r2SCAN meta-GGA predicts that Y3Mg2Au3Cd (Amm2) has a heat of formation of -0.75 eV/atom.
rVV10 predicts that Hf2ZrSSe5 (Cm) has a heat of formation of -1.36 eV/atom.
r2SCAN meta-GGA gives Ba3Rh2Ga9 (Immm) a heat of formation of -0.51 eV/atom.
r²SCAN+rVV10 gives LaZrSb3 (Pbcm) a heat of formation of -0.94 eV/atom.
r²SCAN+D4 predicts that ordered Zn0.2Cd0.8S0.2Se0.8 (Imm2) (remark: doubtful: it includes the strain energy of another functional's geometry) has a heat of formation of -0.78 eV/atom.
r2SCAN meta-GGA predicts that IrGe (Pnma) has a heat of formation of -0.33 eV/atom. Measurements on IrGe (Pnma) find a formation enthalpy of -66.21 kJ/mol (direct synthesis calorimetry).
r2SCAN meta-GGA predicts that Rb2Ba2NpO6 (C2/m) has a heat of formation of -2.73 eV/atom.
r²SCAN+rVV10 gives Cs3Sn2Cl7 (I4/mmm) a heat of formation of -1.80 eV/atom.
r2SCAN meta-GGA gives In3WN5 (P2_1) a heat of formation of -0.13 eV/atom.
r2SCAN meta-GGA predicts that Mo4Cr (I4/m) has a heat of formation of 0.10 eV/atom.
r2SCAN meta-GGA predicts that Te2SO4F6 (P2_12_12_1) has a heat of formation of -1.82 eV/atom.
r2SCAN meta-GGA predicts that NiPtS2 (I4_122) has a heat of formation of -0.49 eV/atom.
r2SCAN meta-GGA predicts that CeRhSiH (P4/nmm) has a heat of formation of -0.97 eV/atom.
r²SCAN+rVV10 gives CsNbOCl4 (C2) a heat of formation of -2.13 eV/atom.
r²SCAN+rVV10 gives Rb3AuBi2 (C2/c) a heat of formation of -0.45 eV/atom.
r2SCAN meta-GGA gives CeMgTl (P-62m) a heat of formation of -0.41 eV/atom.
MS0 predicts that rhombohedral perovskite lanthanum gallium oxide has a heat of formation of -2.89 eV/atom.
HSE06 hybrid DFT predicts that NaHoHf2O6 (Imm2) has a heat of formation of -3.34 eV/atom.
vdW-DF-cx predicts that BaCuGe (P213) has a heat of formation of -0.43 eV/atom.
r2SCAN meta-GGA gives Hf2VSe4Te2 (P3m1) (remark: doubtful: it includes the strain energy of another functional's geometry) a heat of formation of -1.13 eV/atom.
r²SCAN+rVV10 gives NaMg2In2Cl7 (C2/m) a heat of formation of -1.73 eV/atom.
r2SCAN meta-GGA gives ordered La3In0.8Al0.2 (P4/mmm) a heat of formation of -0.35 eV/atom.
r2SCAN meta-GGA predicts that Y8CoSn2 (C2/m) has a heat of formation of -0.34 eV/atom.
r2SCAN meta-GGA predicts that ordered Ca0.25Sr0.75S (P4/mmm) has a heat of formation of -2.47 eV/atom.